Simulation summary

With r²SCAN+D3(BJ), we obtain for trigonal VTiS2Se2 (space group P-3m1) a magnetization M of 0.17 μB per atom.
With HSE06, we obtain for cotunnite-type lead(II) bromide a theoretical bandgap of 4.06 eV. In the lab, it shows a band gap of 4.1 eV (8 K, two-photon excitation spectroscopy).
With r²SCAN, we obtain for monoclinic Ga4In2Sr3 (space group C2/m) a bulk modulus of 42 GPa.
With r²SCAN, we obtain for rhombohedral UPa3Ce4N8 (space group R-3m) a Pa 5f PDOS per atom integrated over occupied states of 1.5, a DOS-weighted average of E − EF over occupied Pa 5f states of -2.25 eV, a U 6d PDOS per atom integrated over occupied states of 1.9, a DOS-weighted average of E − EF over occupied U 6d states of -3.76 eV, a U 5f PDOS per atom integrated over occupied states of 2.6 and a DOS-weighted average of E − EF over occupied U 5f states of -1.70 eV.
With r²SCAN, we obtain for YMn6Al6 (space group Imm2) an electric field gradient Vzz at Y of -2.24 ×10²¹ V/m² and a η of the EFG at Y of 0.18.
Calculations on orthorhombic ordered LaZr0.5Ti0.5Ir (space group Ibam) with r²SCAN yield an imaginary dielectric function ε2 (interband only) at 0.5 eV of 74, an imaginary dielectric function ε2 (interband only) at 0.75 eV of 31, an imaginary dielectric function ε2 (interband only) at 1 eV of 21, an imaginary dielectric function ε2 (interband only) at 1.25 eV of 23, an imaginary dielectric function ε2 (interband only) at 1.5 eV of 23 and an imaginary dielectric function ε2 (interband only) at 2 eV of 15.
With HSE06, we obtain for monoclinic Cr2NaSe4 (space group P2/m) a theoretical bandgap of 0.00 eV.
Calculations on monoclinic GaCo2BiS6 (space group P21/m) with r²SCAN yield a Pugh's ratio B/G of 1.62, a longitudinal speed of sound of 4.64 km/s, a transverse acoustic velocity of 2.70 km/s, a Debye-averaged speed of sound of 2.99 km/s, a θ_Debye of 336 K and a κ_min of 0.79 W m-1 K-1.